Calculated properties

| formula | space group | system | observed | theory | result |
|---|---|---|---|---|---|
| rhombohedral ScBiO₃ | R-3 | under 2 GPa pressure | - | DFT (r2SCAN) | lattice constant a 5.697 Å; lattice constant c 14.43 Å; density 7.418 g/cm³; mean distance to the nearest neighbour 2.125 Å; mean distance from the Sc site to its 6 nearest neighbours 2.135 Å |
| B19 WIr | Pmma | +0.8% biaxial strain in the (001) plane | WIr (Pmma): a = 4.452, b = 2.76, c = 4.811 Å (diffraction, on the paper's own axes) | DFT (r2SCAN) | lattice constant a 4.493 Å; lattice constant b 2.788 Å; lattice constant c 4.802 Å; density 20.76 g/cm³; mean distance to the nearest neighbour 2.738 Å; shortest distance from W to its first shell of neighbours 2.738 Å |